* CaSb2Te4 (space group #166): DFT-HSE06 theoretical minimum direct band gap 0.88 eV
* C3H8Cl5N2NaO2Os (space group #2): DFT-HSE06 theoretical minimum direct band gap 1.76 eV
* AgCoSe2 (space group #12): DFT-HSE06 theoretical minimum direct band gap 1.09 eV, theoretical Eg^SOC 0.32 eV, theoretical direct gap Eg,dir with spin-orbit coupling included 1.09 eV
* LiTlFeCl5 (space group #15): DFT-HSE06 theoretical minimum direct band gap 2.69 eV, theoretical Eg^SOC 2.67 eV
* TiO2 (space group #12): DFT-HSE06 theoretical minimum direct band gap 3.86 eV, theoretical Eg^SOC 3.80 eV [measured: TiO2 (anatase, I41/amd): smallest direct gap = 3.5 eV; TiO2 (phase not stated): band gap = 3.1 eV (approximate)]
* RbCuTiSe2S (space group #63): DFT-HSE06 theoretical minimum direct band gap 0.40 eV, theoretical Eg^SOC 0.38 eV, theoretical direct gap Eg,dir with spin-orbit coupling included 0.38 eV
* Y3GaS6 (space group #36): DFT-HSE06 theoretical minimum direct band gap 3.08 eV [measured: band gap = 2.88 eV (powder, optical absorption edge)]
* LiNpSb2O8 (space group #65): DFT-HSE06 theoretical minimum direct band gap 3.25 eV
* Rb2TiSe2S (space group #2): DFT-HSE06 theoretical minimum direct band gap 2.22 eV, theoretical Eg^SOC 2.19 eV
* AgBiP2Se6 (space group #148), on the r2SCAN+rVV10 structure: HISS theoretical minimum direct band gap 2.35 eV [measured: smallest direct gap = 1.67 eV (20 K, micro-thermoreflectance)]
* Ba3TiMo2O9 (space group #5): DFT-HSE06 theoretical minimum direct band gap 1.40 eV
* FeOF3 (space group #2): DFT-HSE06 theoretical minimum direct band gap 2.91 eV
* Ba2ThMg2Bi4 (space group #12): DFT-HSE06 theoretical minimum direct band gap 0.39 eV, theoretical Eg^SOC 0.00 eV
* Na4ZnO3 (space group #9): DFT-HSE06 theoretical minimum direct band gap 2.79 eV, theoretical Eg^SOC 2.79 eV
* BaMnSnS4 (space group #43): DFT-HSE06 theoretical minimum direct band gap 3.17 eV, theoretical Eg^SOC 3.17 eV [measured: band gap = 1.9 eV (orthorhombic)]
* NaEuCr2O8 (space group #119): DFT-HSE06 theoretical minimum direct band gap 3.17 eV
* CsRb2AlS3 (space group #12): DFT-HSE06 theoretical minimum direct band gap 3.86 eV, theoretical Eg^SOC 3.86 eV
* Ba2Pd(OH)6 (space group P21/c): DFT-r2SCAN theoretical minimum direct band gap 2.68 eV
* Al2SbSe4 (space group P4/nnc): DFT-HSE06 theoretical minimum direct band gap 2.76 eV, theoretical Eg^SOC 2.52 eV, theoretical direct gap Eg,dir with spin-orbit coupling included 2.59 eV
* K2Tl2SnO6 (space group #12): DFT-r2SCAN theoretical minimum direct band gap 1.64 eV, theoretical Eg^SOC 1.61 eV
* Ca2YNbO6 (space group #12): DFT-HSE06 theoretical minimum direct band gap 4.81 eV, theoretical Eg^SOC 4.80 eV
* RbMgUTe3 (space group #11): DFT-HSE06 theoretical minimum direct band gap 0.91 eV
* KCu2PdBr8 (space group #2): DFT-HSE06 theoretical minimum direct band gap 0.47 eV
* Ba2AgScO4 (space group #123): DFT-HSE06 theoretical minimum direct band gap 3.30 eV, theoretical Eg^SOC 3.11 eV
* AgAlP2Se6 (space group #5): r2SCAN+rVV10 theoretical minimum direct band gap 1.74 eV
* Cs2AgPdCl5 (space group #123): DFT-HSE06 theoretical minimum direct band gap 2.18 eV, theoretical Eg^SOC 1.49 eV
* RbCuRu2O8 (space group #148): DFT-HSE06 theoretical minimum direct band gap 0.43 eV
* KErCl4 (space group #15): DFT-HSE06 (remark: 4f levels left out) theoretical minimum direct band gap 6.48 eV
* SrMg3SiN4 (space group #88), on the r2SCAN structure: HSE06 with spin-orbit coupling theoretical minimum direct band gap 4.11 eV
* Be2PoTe (space group #122): HSE06+D3 theoretical minimum direct band gap 2.23 eV, theoretical Eg^SOC 1.61 eV, density 6.58 g/cm^3
* SrTiSi2O7 (space group #5): DFT-HSE06 theoretical minimum direct band gap 4.67 eV, theoretical Eg^SOC 4.67 eV
* C10H7N3O (space group #2): DFT-HSE06 theoretical minimum direct band gap 3.37 eV, theoretical Eg^SOC 3.22 eV